## tetragonal CuHg2BS4 (I-4), uniaxial [100] strain of +0.75%
HSE06 hybrid DFT results
computed smallest direct gap: 1.294 eV
energy relative to the unstrained cell: 0.214 meV/atom
uniaxial stress, positive in tension: 0.472 GPa

## tetragonal SrIn6 (P4/nbm)
r2SCAN meta-GGA results
field gradient Vzz (Sr): -1.00 ×10²¹ V/m²
field gradient's asymmetry (Sr): 0.00
quadrupole coupling size (Sr): 7.41 MHz
highest NQR line (Sr): 1.24 MHz

## monoclinic NaLiAu2F8 (C2/m)
r2SCAN meta-GGA results
volume: 14.1 Å³ per atom

## orthorhombic barium disilicide
HSE06 hybrid DFT results
computed least direct gap: 1.41 eV
expt.: BaSi2 (Pnma): smallest direct gap = 1.39 eV (film, 500 nm, 295 K, direct absorption edge from photocurrent spectrum)

## NaBaSbS3 (P21/c), electrons
r²SCAN+SOC results
Seebeck coefficient at 900 K (doping 1e+18 per cm³): -675 μV/K
Seebeck coefficient at 900 K (doping 1e+19 per cm³): -477 μV/K
Seebeck coefficient at 900 K (doping 1e+20 per cm³): -280 μV/K
Seebeck coefficient at 900 K (doping 1e+21 per cm³): -97 μV/K

## LaNiSi (P63/mmc)
r2SCAN meta-GGA results
quadrupole coupling size (Ni): 11.1 MHz
highest NQR line (Ni): 5.55 MHz
field gradient Vzz (Si): 0.56 ×10²¹ V/m²
field gradient's asymmetry (Si): 0.00

## monoclinic KTl2NpCl8 (P2/m)
r²SCAN+rVV10 results
formation energy: -1.70 eV per atom

## CdSnAsP (I212121)
r2SCAN meta-GGA results
volume: 26.9 Å³ per atom